Simulation summary

PBEsol+DMFT predicts that Cs2CaMn2Te4 [C2/m] has a calculated band-gap energy of 2.54 eV.
an optimally tuned hybrid with spin-orbit coupling gives CuHgSI [Pna21] a calculated band-gap energy of 1.98 eV.
r2SCAN predicts that LuZnGaO4 [R3m] has a calculated band-gap energy of 2.80 eV.
r²SCAN+rVV10 predicts that ZrTa2O7 [Pnma] has a calculated band-gap energy of 3.18 eV.
r2SCAN predicts that La2Pd3Sb [P63/mmc] has a calculated band-gap energy of 0.00 eV.
GLLB-SC predicts that CdSnZn2Te4 [I-4] (+1.5% biaxial strain in (001), no Poisson relaxation) has a calculated band-gap energy of 0.67 eV.
HSE06 predicts that CuAg2VS3Se [Cm] has a calculated band-gap energy of 1.77 eV.
HSE06 gives NiPdTe4 [P2/m] a calculated band-gap energy of 0.00 eV.
r²SCANh gives NaSi3BO8 [P-1] a calculated band-gap energy of 6.95 eV.
HSE06 gives rutile CoF2 a calculated band-gap energy of 5.03 eV.
HSE06 predicts that C3H4N4O2 [P21/c] has a calculated band-gap energy of 6.33 eV.
HSE06 predicts that CoRhAsO6 [P-31c] has a calculated band-gap energy of 0.35 eV.
optB88-vdW gives AgIn3Sb2Te2 [P-4m2] ((001) in-plane biaxial strain of +1%) a calculated band-gap energy of 0.00 eV.
HSEsol predicts that K2GeBr6 [I4/m] has a calculated band-gap energy of 2.12 eV.
an optimally tuned hybrid with spin-orbit coupling gives PbVO3Cl [Pnma] (r2SCAN+rVV10 optimized structure) a calculated band-gap energy of 3.96 eV. Experimentally, it has a band gap of 2.25 eV (powder, diffuse reflectance).
vdW-DF-cx gives IrRh2NiAl4 [Amm2] a calculated band-gap energy of 0.00 eV.